DFT results

* ZrRhIn (P$\bar{6}$2m): r2SCAN magnitude of e²qQ/h at the In site 155 MHz, highest NQR transition frequency for In 25.7 MHz
* MoO$_{2}$ (10$\bar{1}$) [P2$_{1}$/c] on a KNdS$_{2}$ (10$\bar{1}$4) [R$\bar{3}$m] substrate: r²SCAN+rVV10 with HSE06 band edges (remark: this method failed a lab check: a barrier's change between two metals on one substrate; 4f levels left out) electron injection barrier 2.19 eV, hole injection barrier 0.887 eV
* Ba3Bi2 (P-3m1), on the lattice of Sr3Bi2: PBEsol lowest optical phonon frequency at Γ (imaginary shown as negative) 51.36 cm^-1
* CuMnTeO6 (Pc): r²SCAN+U energy above hull (E$_{hull}$) 11 meV/atom, crystal density 6.10 g/cc, SOC-corrected formation energy -1.276 eV atom⁻¹
* N-Nb2O5 (C2/m): HSE06 calculated lowest direct bandgap 3.613 eV [observed: Nb2O5 (orthorhombic T-phase, Pbam): band gap = 3.42 eV (powder, UV-vis spectroscopy)]
* Cd$_{9}$O$_{2}$S$_{7}$ (P$\bar{4}$m2), carriers: electrons: HSE06 with spin-orbit coupling where it matters, over all directions electron band mass 0.39 m₀
* InSb (100) [F$\bar{4}$3m]/CuNbO$_{3}$ (110) [C2/m] junction: r²SCAN+rVV10 work of separation (WoS) 0.732 J/m², smallest cross-interface atomic separation 2.18 angstrom, interface dipole -0.747 eV
* BaSi (Cmcm): optB88-vdW atomic volume 31.6 Å³ per atom [observed: volume = 30.97 Å³/atom (diffraction)]
* CuTi(PO$_{4}$)$_{2}$ (P1): r²SCAN+U shortest P–O bond length 1.48 angstrom, shortest Ti–O bond length 1.85 angstrom, shortest Cu–O bond length 1.90 angstrom
* BaGeF$_{6}$ (11$\bar{2}$0) [R$\bar{3}$m]/BaSiF$_{6}$ (11$\bar{2}$0) [R$\bar{3}$m] heterojunction: r²SCAN+rVV10 with HSE06 band edges ΔE$_{v}$ (film relative to the substrate) 0.0326 eV, ΔE$_{c}$ (film relative to the substrate) -1.73 eV
* Pb2Cd2SSe3 (Pm): r2SCAN calculated lowest direct bandgap 0.867 eV
* Mg4TeSe3 (R3m), interstitial Te: r²SCAN+rVV10 with HSE06 band edges (remark: further charges may be stable) number of unpaired electrons in the 0 charge state 0.00, number of unpaired electrons in the -1 charge state 1
* CuInHfSe$_{3}$ (P2$_{1}$/m): r2SCAN EFG V$_{zz}$ (Cu) 1.67 ×10²¹ V/m², asymmetry parameter of the electric field gradient at Cu 0.09, magnitude of e²qQ/h at the Cu site 8.89 MHz, highest NQR transition frequency for Cu 4.45 MHz, EFG V$_{zz}$ (In) 2.10 ×10²¹ V/m², asymmetry parameter of the electric field gradient at In 0.44
* Nb3S4 (P63/m): r2SCAN atomic volume 19.5 Å³ per atom
* orpiment (As$_{2}$S$_{3}$) (P2$_{1}$/c): rVV10 atomic volume 23.8 Å³ per atom [observed: volume = 23.38 Å³/atom (diffraction)]
* CsMnTe$_{2}$ (C2/m): r²SCAN+rVV10 magnitude of e²qQ/h at the Mn site 8.93 MHz, highest NQR transition frequency for Mn 2.58 MHz
* RuIn$_{3}$ (P4$_{2}$/mnm), +3.6% shear strain between [001] and [110]: HSE06 calculated lowest direct bandgap 1.041 eV
* Sc4Ga2O (I4/mmm): r2SCAN O 2p electron count per atom (filled states) 4.9, mean energy of the filled oxygen 2p states measured from the Fermi level -6.97 eV
* LaAg$_{2}$(011) (Imma), LaAg termination above Ag: r2SCAN directionally averaged tensile surface stress 0.3 N/m
* SrAgF$_{5}$ (C2/c): r2SCAN effective electron mass in the c direction 0.38 m₀, electron effective mass perpendicular to the bc plane 22 m₀
* Ba$_{2}$Cu$_{3}$O$_{4}$Cl$_{2}$ (I4/mmm): r²SCAN+U magnetic moment at the O site 0.08 μB
* CuGaSeS (I212121), Ga vacancy: r²SCAN with HSE06 band edges (remark: further charges may be stable) number of unpaired electrons in the 0 charge state 1, number of unpaired electrons in the -2 charge state 1, number of unpaired electrons in the -3 charge state 0.00
* CuHg$_{2}$AlS$_{4}$(001) (I$\bar{4}$2m): r2SCAN surface energy γ 0.31 J/m²
* inverse spinel Mg$_{2}$SnO$_{4}$ (Imma), neutral vacant O site, site 8h at 0 0.02 0.24, O-rich: r2SCAN energy of formation with atoms fixed at their unrelaxed positions 5.74 eV, change in total magnetic moment 0.0 μB
* monoclinic InNbO$_{4}$: BEEF-vdW atomic volume 12.6 Å³ per atom [observed: volume = 11.96 Å³/atom (diffraction)]
* Ba$_{5}$In$_{5}$Si (P$\bar{6}$m2): r2SCAN ω$_{p}$ 1.95 eV, v$_{F}$,rms 3.62 ×10⁵ m/s, resistivity–mean free path product (ρλ) 50.2 ×10⁻¹⁶ Ω m², minimum plasma frequency 1.64 eV, ħω_p (max) 2.08 eV, ρλ along the most favorable axis 46.1 ×10⁻¹⁶ Ω m²
* SrCa$_{8}$Sb$_{6}$ (R$\bar{3}$), electron transport: HSE06 + spin-orbit coupling thermoelectric power at 600 K and a carrier density of 1e+18 cm⁻³ -636 μV K⁻¹, thermoelectric power at 600 K and a carrier density of 1e+19 cm⁻³ -438 μV K⁻¹, thermoelectric power at 600 K and a carrier density of 1e+20 cm⁻³ -247 μV K⁻¹, thermoelectric power at 600 K and a carrier density of 1e+21 cm⁻³ -86 μV K⁻¹
* V$_{4}$GaSn (P4/mmm): r2SCAN closest V–V contact distance 2.62 angstrom, shortest V–Ga bond length 2.69 angstrom, shortest V–Sn bond length 2.82 angstrom
* Ca$_{4}$LaAsTe$_{4}$ (I4/m): r²SCAN+rVV10 magnetic moment 0.00 Bohr magnetons per atom
* Fe$_{6}$GaSi (P4/mmm), neutral vacant Ga site, Ga-rich: r2SCAN energy of formation with atoms fixed at their unrelaxed positions 3.06 eV
* Ba3CaPd8 (R3m): r2SCAN atomic volume 20.8 Å³ per atom
* C5H5NO3S (P21/c), at 6 GPa: DD-RSH-CAM calculated energy band gap 5.40 eV